Computed values

crystal; symmetry; case; functional; remark; result; experiment
monoclinic Mo₃Se₄Te₄W; Cm; 2D sheet, 1L nanosheet; HSE06+D3; -; cleavage energy 0.37 J/m2; -
indium antimonide (111)A [F4̄3m]/MgB₉N(0001) [R3̄m] interface; -; -; r2SCAN+rVV10; -; "work of separation 1.23 J/m²; shortest distance across 2.26 Å; interface dipole -0.471 eV"; -
cubic K₄LaNp₃O₁₂; Im3̄m; -; r²SCAN; -; calculated band gap with spin-orbit coupling 0.16 eV; -
rhombohedral graphite (carbon); -; -; LDA; doubtful: it relaxed to a cell whose proportions differ from the given one's by over 8%; lowest optical phonon at the zone centre (negative if imaginary) 821.1 cm⁻¹; -
hexagonal Ga₂Tb; P6/mmm; -; r²SCAN; -; volume 20.8 Å³/atom; volume 20.94 Å³/atom (diffraction)
monoclinic AgI₃Tl; P2₁/m; -; r2SCAN+rVV10; -; "plasma frequency 1.84 eV; rms Fermi velocity 3.36 ×10⁵ m/s; resistivity times mean free path 50.5 ×10⁻¹⁶ Ω m²; lowest plasma frequency 0.69 eV; highest plasma frequency 2.56 eV; resistivity times mean free path along best axis 26.5 ×10⁻¹⁶ Ω m²"; -
cubic Al₃₁InN₃₂; P4̄3m; -; r²SCAN; -; energy of formation -1.55 eV/atom; -
orthorhombic AuPtZn₂; Pmmm; -; r²SCAN; -; "interband ε2 (0.5 eV) 57; interband ε2 (0.75 eV) 27; interband ε2 (1 eV) 18; interband ε2 (1.25 eV) 14; interband ε2 (1.5 eV) 9.1; interband ε2 (2 eV) 8.0"; -
orthorhombic Ga₂InLa₆; Immm; -; r²SCAN; -; "electrons per atom (filled shells, In 5p) 2.3; band centre from the Fermi level (filled shells, In 5p) -1.24 eV; electrons per atom (filled shells, Ga 4s) 1.1; band centre from the Fermi level (filled shells, Ga 4s) -5.76 eV; electrons per atom (filled shells, Ga 4p) 2.1; band centre from the Fermi level (filled shells, Ga 4p) -1.26 eV"; -
gallium arsenide (100) [F4̄3m]/AlGaAs₂(001) [P4̄m2] [zincblende (100)] interface, fit 4; -; -; r2SCAN+rVV10; -; "shortest distance across 2.45 Å; interface dipole -0.07 eV"; -
monoclinic NTaV₂; C2/m; -; LDA; -; "density of states within about 0.2 eV of the Fermi level 0.614 states/eV per atom; mean Fermi velocity 3.166 10⁵ m/s"; -
FePtAl2; P4/mmm; -; r²SCAN; -; calculated band gap with spin-orbit coupling 0.00 eV; -